Computed values

rhodarsenide (Rh2As)
functional: DFT (PBE)
atomic volume: 14.6 Å^3/atom

PbBiVO5 (P-1)
functional: r2SCAN meta-GGA
electron effective mass m*: 4.20 m0

HfNbTi2O8 (Pmmm), P = 8 GPa
functional: rev-vdW-DF2
atomic volume: 11.0 Å^3/atom

KAgCoTe2 (Cccm)
functional: r2SCAN+rVV10
total magnetic moment per atom: 0.00 Bohr magnetons per atom

LuSc(BO3)2 (P21/c)
functional: r2SCAN meta-GGA
E_f: -3.29 eV/atom

Na2HgI4 (I-42m)
functional: r2SCAN meta-GGA
clamped-ion dielectric permittivity ε(∞): 3.57

RhVO4 (rhodium orthovanadate) (Cmmm)
functional: r2SCAN meta-GGA
highest magnetic moment on any atom: 0.39 μB
magnetic polarization J: 0.04 T
magnitude of the spin polarization at the Fermi level: 55 %
E(lowest non-FM order) − E(FM): 5 meV per magnetic atom

Na2ZnSb4 (I-42d)
functional: DFT (PBE)
E_f: -0.20 eV/atom

LiAsO3 (R-3c)
functional: DFT (PBEsol)
mass per unit volume: 3.919 g/cc
mean nearest-neighbor separation: 1.755 Å
lattice parameter a: 5.115 Å
c-axis lattice parameter: 14.57 Å
⟨d⟩ from the As site to its 3 NNs: 1.666 Å
lab value: LiAsO3 (C2/c): density = 3.66 g/cm³ (single crystal, pycnometry)

Cs2ZrF6 (caesium hexafluorozirconate) (Fm-3m)
functional: DFT (PBEsol)
total magnetic moment per atom: 0.00 Bohr magnetons per atom

ScInN2 (R-3m)
functional: DFT (PBEsol)
c13: 101.6 GPa
c33: 358.0 GPa
c44: 85.69 GPa
Poisson's ratio (Hill): 0.263
polycrystalline longitudinal sound velocity: 7.219 km s⁻¹
transverse elastic wave velocity in the polycrystal: 4.095 km s⁻¹

AuGeAs (C2)
functional: r2SCAN meta-GGA
mass per unit volume: 8.76 g/cc
atomisation energy per atom: 3.49 eV/atom

InGaN2 (Pmc21), (0 1 0)-oriented surface, 11.7 Å thick film
functional: DFT (PBEsol)
surface EA: 4.63 eV

Cs2PdPt2S4 (Fmmm)
functional: r2SCAN+rVV10
atomic volume: 26.1 Å^3/atom

Heusler LuPd2Sn
functional: DFT (PBEsol)
mass per unit volume: 11.59 g/cc
mean nearest-neighbor separation: 2.867 Å
lattice parameter a: 6.622 Å
⟨d⟩ from the Lu site to its 8 NNs: 2.867 Å
lab value: a = 6.64 Å (polycrystal, powder X-ray diffraction)

TiCuAl (F-43m)
functional: SevenNet-0 (machine-learned potential)
atomic volume: 16.3 Å^3/atom

half-Heusler NbCoSn
functional: GW (G0W0 from PBE)
calculated energy band gap: 0.74 eV

hexagonal InGaO3, under uniaxial strain of -1.6% in the [0001] direction
functional: DFT (PBEsol)
lattice parameter a: 3.346 Å
c-axis lattice parameter: 11.87 Å
mass per unit volume: 6.709 g/cc
mean nearest-neighbor separation: 1.986 Å
shortest Ga–X distance (X in the first shell): 1.932 Å
d_max from Ga to its first coordination shell: 1.940 Å
lab value: unstrained InGaO3 (P63/mmc): a = 3.31, c = 12.039 Å (diffraction)

TiTaNbC3 (I4mm)
functional: DFT (PBEsol)
ρ(300 K): 16.1 μΩ-cm

TiNi (titanium nickelide) (Cmcm), with the lattice vectors of ZrNi
functional: r2SCAN meta-GGA
calculated energy band gap: 0.00 eV
lab value: unstrained TiNi (phase not stated): band gap = 0 eV (metallic, no gap)

Rb2CoMnSe4 (C2)
functional: r2SCAN meta-GGA
mass per unit volume: 4.18 g/cc
energy relative to competing phases: 18 meV/atom
atomisation energy per atom: 3.37 eV/atom

Sn4P3S (Pm-3m)
functional: linear response in PBEsol
total EPC strength: 0.65

CsKMg2F6 (Fm-3m)
functional: HSE06 hybrid DFT
calculated energy band gap: 8.90 eV

Li2P2S6 (C2/m)
functional: r2SCAN+D4
atomic volume: 20.5 Å^3/atom
lab value: volume = 20.67 Å³/atom (diffraction)

GaS, sheet, two layers, parallel, S over S
functional: HSE06@PBE
calculated energy band gap: 3.01 eV

KCu4P2 (R-3m), wavelength: 633, thickness: 10
functional: DFT (PBE)
CIE b*: -2
C* value in CIELAB colour space: 5
solar-weighted absorptance of a planar surface: 55 %
VLT of a 10 nm film: 32 %
spectral width of the hyperbolic region: 0.97 eV

bcc wolfram, -1% biaxial strain parallel to (111)
functional: DFT-LDA
resistivity–mean free path product in the basal plane: 7.150 10⁻¹⁶ Ω m²
ρλ along the c-axis: 7.202 10⁻¹⁶ Ω m²
total energy per atom referenced to zero strain: 5.259 meV/atom
mean in-plane stress σ∥ (positive = tensile): -5.474 GPa

NiAgCu2 (P4/mmm)
functional: DFT (PBEsol)
resistivity–mean free path product in the basal plane: 9.342 10⁻¹⁶ Ω m²
ρλ along the c-axis: 8.339 10⁻¹⁶ Ω m²
Poisson's ratio (Hill): 0.351
polycrystalline longitudinal sound velocity: 4.926 km s⁻¹
transverse elastic wave velocity in the polycrystal: 2.357 km s⁻¹
θD^el: 341.0 K

NiPd2Cl6 (C2/m)
functional: r2SCAN+U
calculated energy band gap: 1.22 eV

Ba6Pb2AsH (Fm-3m)
functional: r2SCAN+rVV10
total magnetic moment per atom: 0.00 Bohr magnetons per atom

Ag6GeCrS8 (Pm), +2% biaxial strain in the (010) plane, other dimensions held
functional: r2SCAN meta-GGA
calculated Eg^dir: 0.597 eV

CsCl-type MgAg, +1.6% biaxial strain parallel to (110)
functional: optB88-vdW
atomic volume: 18.7 Å^3/atom
lab value: unstrained MgAg (Pm-3m): volume = 17.64 Å³/atom (diffraction)